Computed values

Within r²SCAN+SOC, C₁₆H₁₄ClNO₄ (P1̄, #2) is found to have a bandgap (r2SCAN, SOC included) of 1.85 eV.
The (210) surface of Th₃Cd₂C (P4₁32, #213) was studied in DFT (r2SCAN), where its surface energy per unit area equals 1.13 J m⁻².
Within r²SCAN+rVV10, C₇H₁₃IO₅ (C2, #5) is found to have an effective hole mass parallel to b of 3.8 mₑ and an effective hole mass parallel to a of 5.8 mₑ.
Sn₄AtI₇ (Cm, #8) was studied in r²SCAN+rVV10, where its volume equals 41.0 Å³/atom.
Within DFT (r2SCAN), cristobalite-type BPO₄ is found to have a calculated density of 2.79 g/cc, a signed distance to the hull of all other phases (positive above) of -185 meV per atom and a cohesive energy of 5.97 eV per atom. When BPO4 (I-4) is measured, the density is 2.804 g/cm³ (tetragonal, X-ray density, grown by chemical transport).
The (110) surface of Ba₃P₂ (I4̄2d, #122) (outermost layer a half-occupied layer of Ba, subsurface Ba₂P₂, P, Ba, 2 P, Ba, P, Ba₂P₂, 6 Ba and Ba₂P₂) was studied in r²SCAN+rVV10, where its average surface stress (f_xx + f_yy)/2 (positive in tension) equals 0.1 N/m.
Rb4CaCl6 (R-3c) was studied in r²SCAN+rVV10, where its electron DOS effective mass equals 0.45 mₑ, its N_c at 300 K equals 7.6e+18 cm^-3, its energy separation between the two lowest conduction bands equals 1.04 eV, its effective mass of a hole (m*_h) equals 21 mₑ, its m*_DOS,h equals 21 mₑ and its effective density of states for holes at T = 300 K equals 2.4e+21 cm^-3.
PdPt₂Se₄ (Fd3̄m, #227) was studied in DFT (r2SCAN), where its ⟨V_Bader⟩(Pd) equals 23.0 Å^3, its ⟨V_Bader⟩(Pt) equals 18.0 Å^3 and its ⟨V_Bader⟩(Se) equals 22.0 Å^3.
YZrP₂ (R3̄m, #166) was studied in DFT (r2SCAN), where its mean net atomic charge of Y from Bader analysis equals 1.78 e, its mean net atomic charge of Zr from Bader analysis equals 1.82 e and its mean net atomic charge of P from Bader analysis equals -1.80 e.
LaTaN₂ (R3̄m, #166) was studied in DFT (r2SCAN), where its formation energy per atom equals -1.40 eV per atom.
Within DD-RSH-CAM, an Au self-interstitial in Y₃Au₃Sb₄ (I4̄3d, #220) is found to have a trap level E_t − E_v (+/0) of 0.77 eV and a trap depth E_c − E_t (+/0) of 0.00 eV.
LaFeGe3 (I4mm) was studied in DFT (r2SCAN), where its volume equals 19.2 Å³/atom. Experiment gives it a volume of 19.01 Å³/atom (295 K, diffraction).
Within DFT (PBEsol), Sc₂N (R3̄m, #166) is found to have a formation energy per atom of -1.40 eV per atom.
Within r²SCAN+U, NaCoRuCl₆ (C2, #5) is found to have a convex hull distance ΔE_hull of 14 meV per atom and a calculated density of 3.20 g/cc.
A vacant S site in Mg₃Se₂S (Cc, #9) (under the most favorable growth conditions for the defect) was studied in r²SCAN+rVV10 with HSE06 band edges, where its E_form at the VBM (q = +2) equals -2.36 eV, its E_form at the VBM (q = +1) equals -0.49 eV, its E_form at the VBM (q = 0) equals 1.46 eV, its E_form at the VBM (q = -1) equals 5.35 eV and its E_form at the VBM (q = -2) equals 9.96 eV.
CaCoP₄O₁₂ (C2/c, #15) was studied in r²SCAN+U, where its elastic constant C44 equals 54.6 GPa, its elastic constant C55 equals 31.2 GPa, its elastic constant C66 equals 28.9 GPa, its elastic constant C15 equals 8.8 GPa, its elastic constant C25 equals -8.1 GPa and its elastic constant C35 equals -6.9 GPa.
A Ta interstitial defect in 4H-SiC (P6₃mc, #186) was studied in hybrid DFT (HSE06), where its ZPL for capture of a valence-band hole (initial charge state +1) equals 1.67 eV, its Franck–Condon shift for hole capture at charge +1 equals 0.32 eV, its average vibrational quantum for hole capture by a center of charge +1 equals 89 meV, its lower bound on the Huang–Rhys factor S for hole capture in charge state +1 equals 3.6, its classical barrier ΔE_b for non-radiative hole capture in the +1 charge state equals 1.45 eV and its emission peak energy for radiative hole capture in charge state +1 equals 1.36 eV.
Within DFT-LDA, the (101̄0) surface of NbIrCo (P6₃/mmc, #194) (t_film = 10.9 Å) is found to have a work function of 3.62 eV.
InGa₃N₄ (Cm, #8) was studied in DFT (r2SCAN), where its volume equals 12.4 Å³/atom.
RbCmPo2 (R-3m) was studied in hybrid DFT (HSE06), where its theoretical band gap E_g equals 1.75 eV.
Within r²SCAN+rVV10, SiPI (Pca2₁, #29) is found to have a hole effective mass along c of 0.89 mₑ, an effective hole mass parallel to b of 1.4 mₑ and an effective hole mass parallel to a of 1.7 mₑ.
Mg₂FeTaO₆ (R3, #146) (at 600 kelvin) was studied in r²SCAN+U, where its 50% quantile of the κ_L-weighted phonon frequency distribution for a 100 nm grain size equals 79 1/cm and its 90% quantile of the κ_L-weighted phonon frequency distribution for a 100 nm grain size equals 249 1/cm.
Within LDA (VWN), Ti₄MoPd₃ (P4/mmm, #123) is found to have an average DOS within approximately ±0.2 eV of the Fermi level of 1.219 states/eV per atom.
Rb₂MoO₃(SeO₃) (Pnma, #62) (at 300 kelvin) was studied in DFT (r2SCAN), where its third-order force as a percentage of the second-order force for classical thermal displacements equals 16.
Cs2SnI4 (I4/mmm) was studied in r²SCAN+rVV10, where its minimum tin–iodine bond distance d_min equals 3.05 Å and its minimum cesium–iodine bond distance d_min equals 3.76 Å.
Within DFT (r2SCAN), SrTiF6 (R-3) is found to have a theoretical E_g (direct) of 5.486 eV.
InSbSeTe2 (R3m) was studied in TPSS (remark: doubtful: the gap is so narrow that the bands may be inverted), where its hole effective mass (harmonic mean over directions) equals 0.321 mₑ.
Within DFT (r2SCAN), Ba13Y6F43 (R3) is found to have a Ba 5d projected DOS at the Fermi level (states/eV per Ba atom) of 0.58, an Y 4d projected DOS at the Fermi level (states/eV per Y atom) of 0.21 and a F 2p projected DOS at the Fermi level (states/eV per F atom) of 0.029.
Within r²SCAN+rVV10, IrSeI (C2/m, #12) is found to have a convex hull distance ΔE_hull of 65 meV per atom, a cohesive energy of 4.15 eV per atom, a calculated density of 8.72 g/cc and a spin-orbit-corrected formation energy per atom of -0.208 eV per atom.
ZrNi₄Au (F4̄3m, #216) was studied in hybrid DFT (HSE06), where its lowest zone-center optical phonon frequency (negative if imaginary) equals 125.7 1/cm.
Within r²SCAN+rVV10 shifted to the HSE06 gap, CsH₂SI (Pmma, #51) is found to have a refractive index extrapolated to infinite wavelength of 1.70, an ε_∞ of 2.90, a n(589 nm) of 1.74, a static electronic birefringence of 0.096, a double refraction for 589 nm light of 0.109 and an Abbe's number of 26.
MgNi2H3 (Cmce) was studied in DFT (r2SCAN), where its K_0 equals 128 GPa.